First-principles data

compound; symmetry; system; method; remark; result; experiment
RuPtAgAl; F-43m; -; DFT (PBEsol); -; "lowest optical phonon at the zone centre (negative if imaginary) 137.3 cm⁻¹; electron-phonon coupling constant λ 0.423; electrons' mean free path at 300 K 3.968 nm"; -
AgAlSSe; R3m; (0001) biaxial strain, ε = +3%; DFT (PBE); -; lowest optical phonon at the zone centre (negative if imaginary) 49.94 cm⁻¹; -
beta1-trinickel silicide; -; -; PET-OMat-S (machine-learned potential); -; lowest optical phonon at the zone centre (negative if imaginary) 191.2 cm⁻¹; -
2H-gallium phosphide; -; -; DFT (PBEsol); -; "lowest optical phonon at the zone centre (negative if imaginary) 73.22 cm⁻¹; mean lattice thermal conductivity at 300 K 107.7 W/(m K); lattice thermal conductivity across the c axis at 300 K 109.9 W/(m K); lattice thermal conductivity along the c axis at 300 K 103.2 W/(m K); mean lattice thermal conductivity at 300 K with a single isotope of each element 119.3 W/(m K)"; GaP (F-43m): thermal conductivity = 100 W/(m K) (300 K), thermal conductivity = 0.77 W/(cm K) (300 K, n-type)
ordered Mg₀.₅Zn₀.₅Te; P6₃mc; -; DFT (PBEsol); -; "lowest optical phonon at the zone centre (negative if imaginary) 22.66 cm⁻¹; mean lattice thermal conductivity at 300 K 7.308 W/(m K); lattice thermal conductivity across the c axis at 300 K 7.691 W/(m K); lattice thermal conductivity along the c axis at 300 K 6.541 W/(m K); mean lattice thermal conductivity at 300 K with a single isotope of each element 7.508 W/(m K)"; -
NiRuCu₂; I4/mmm; -; MACE-MPA-0 (machine-learned potential); -; lowest optical phonon at the zone centre (negative if imaginary) 146.6 cm⁻¹; -
Pb₂CdTe₃; P-3m1; -; WC; -; lowest optical phonon at the zone centre (negative if imaginary) 51.02 cm⁻¹; -
W₂CSi; Pmm2; -; DFT (PBEsol); -; lowest optical phonon at the zone centre (negative if imaginary) 109.5 cm⁻¹; -
ordered Ge₂.₅Sn₀.₅N₄; I-4; -; SevenNet-l3i5+D3(BJ) (machine-learned potential); -; lowest optical phonon at the zone centre (negative if imaginary) 101.8 cm⁻¹; -
TiAgAl₂; P4/mmm; -; EAM (force field); doubtful: it relaxed to a cell whose proportions differ from the given one's by over 8%; lowest optical phonon at the zone centre (negative if imaginary) 117.9 cm⁻¹; -
β-Sn; I41/amd; at 4.5 GPa; PBE+D3(BJ); -; lowest optical phonon at the zone centre (negative if imaginary) 46.20 cm⁻¹; -
TaRhW₂; P4/mmm; -; r2SCAN meta-GGA; -; lowest optical phonon at the zone centre (negative if imaginary) 100.3 cm⁻¹; -
HfZrW2N4; I-4m2; -; PET-MAD-S 1.6 (machine-learned potential); -; lowest optical phonon at the zone centre (negative if imaginary) -260.7 cm⁻¹; -
ordered Hf₀.₅Zr₀.₅N; P-6m2; -; r2SCAN meta-GGA; -; "lowest optical phonon at the zone centre (negative if imaginary) 153.5 cm⁻¹; resistivity from phonons at 300 K (in the basal plane) 37.63 μΩ cm; resistivity from phonons at 300 K (along c) 10.22 μΩ cm; electron-phonon coupling constant λ 0.421; electrons' mean free path at 300 K 7.789 nm"; -
In2AlAs2Sb; I-4m2; -; MACE-MPA-0 (machine-learned potential); -; lowest optical phonon at the zone centre (negative if imaginary) 49.23 cm⁻¹; -
Mg2Pb; Fm-3m; -; SCAN; -; lowest optical phonon at the zone centre (negative if imaginary) 174.2 cm⁻¹; -
alpha-boron; R-3m; under an applied pressure of 2.5 GPa; DFT (PBEsol); -; "lowest optical phonon at the zone centre (negative if imaginary) 488.5 cm⁻¹; mean lattice thermal conductivity at 300 K 118.5 W/(m K); lattice thermal conductivity across the c axis at 300 K 91.15 W/(m K); lattice thermal conductivity along the c axis at 300 K 173.1 W/(m K); mean lattice thermal conductivity at 300 K with a single isotope of each element 138.5 W/(m K)"; "B (rhombic) at ambient pressure: thermal conductivity = 27.4 W/(m K) (298 K); B (β, R-3m) at ambient pressure: thermal conductivity = 27.6 W/(m K) (300 K)"
NiCuZn2; Pmmm; +2.4% biaxial strain in the (010) plane; r2SCAN meta-GGA; -; lowest optical phonon at the zone centre (negative if imaginary) 148.2 cm⁻¹; -
InAl₂As₂Sb; I-4m2; -; DFT (PBEsol); -; lowest optical phonon at the zone centre (negative if imaginary) 57.50 cm⁻¹; -
ordered CuMnAs₀.₅Sb₀.₅; P2₁/m; -; SevenNet-0 (machine-learned potential); -; lowest optical phonon at the zone centre (negative if imaginary) 36.77 cm⁻¹; -
wurtzite zinc oxide; P6₃mc; -1.5% [11-20] uniaxial strain; PBE+D3; -; lowest optical phonon at the zone centre (negative if imaginary) 103.8 cm⁻¹; -
Ta3Al5; P4/mmm; -; PET-OMAD-S (machine-learned potential); -; lowest optical phonon at the zone centre (negative if imaginary) 88.53 cm⁻¹; -
TaNbMo2; Fm-3m; -; DFT (PBEsol); -; "lowest optical phonon at the zone centre (negative if imaginary) 188.5 cm⁻¹; electron-phonon coupling constant λ 0.266; electrons' mean free path at 300 K 16.40 nm"; -
ordered Ga₀.₅Al₀.₅Sb; P-4m2; (001) biaxial strain, ε = +0.75%; DFT (PBEsol); -; "lowest optical phonon at the zone centre (negative if imaginary) 57.59 cm⁻¹; mean lattice thermal conductivity at 300 K 33.27 W/(m K); lattice thermal conductivity across the c axis at 300 K 34.73 W/(m K); lattice thermal conductivity along the c axis at 300 K 30.37 W/(m K); mean lattice thermal conductivity at 300 K with a single isotope of each element 33.99 W/(m K)"; -
ZrTaNb₂N₄; P4mm; -; DFT (PBEsol); -; lowest optical phonon at the zone centre (negative if imaginary) 67.33 cm⁻¹; -
fluorite-type strontium chloride; -; (001) biaxial strain, ε = +3%; PBE+D3(BJ); -; lowest optical phonon at the zone centre (negative if imaginary) 121.7 cm⁻¹; -
W₂Nb; P-3m1; -; MACE-MPA-0 (machine-learned potential); -; lowest optical phonon at the zone centre (negative if imaginary) 149.8 cm⁻¹; -
wurtzite silicon carbide; -; -; DFT (PBEsol); -; "lowest optical phonon at the zone centre (negative if imaginary) 255.3 cm⁻¹; mean lattice thermal conductivity at 300 K 482.8 W/(m K); lattice thermal conductivity across the c axis at 300 K 503.1 W/(m K); lattice thermal conductivity along the c axis at 300 K 442.4 W/(m K); mean lattice thermal conductivity at 300 K with a single isotope of each element 545.7 W/(m K)"; "SiC (6H, P63mc): thermal conductivity = 4.9 W/(cm K) (in the basal plane, 298 K), thermal conductivity = 273 W/(m K) (single crystal, along c, 300 K, semi-insulating); SiC (α, P63mc): thermal conductivity = 490 W/(m K) (300 K)"
Li2CaSiO4; I-42m; -; DFT (PBEsol); -; "lowest optical phonon at the zone centre (negative if imaginary) 189.2 cm⁻¹; mean lattice thermal conductivity at 300 K 7.177 W/(m K); lattice thermal conductivity across the c axis at 300 K 8.072 W/(m K); lattice thermal conductivity along the c axis at 300 K 5.386 W/(m K); mean lattice thermal conductivity at 300 K with a single isotope of each element 7.290 W/(m K)"; -
ordered Hg₀.₅Zn₀.₅Se; P3m1; -; PBE+D3(BJ); -; lowest optical phonon at the zone centre (negative if imaginary) 27.08 cm⁻¹; -
AlB2-type yttrium diboride; -; biaxially strained by +1.5% in the (10-10) plane, cell otherwise fixed; PET-MAD-S 1.6 (machine-learned potential); -; lowest optical phonon at the zone centre (negative if imaginary) 308.9 cm⁻¹; -
alpha-Ti; P63/mmc; at 5 GPa; DFT-LDA; -; lowest optical phonon at the zone centre (negative if imaginary) 100.8 cm⁻¹; -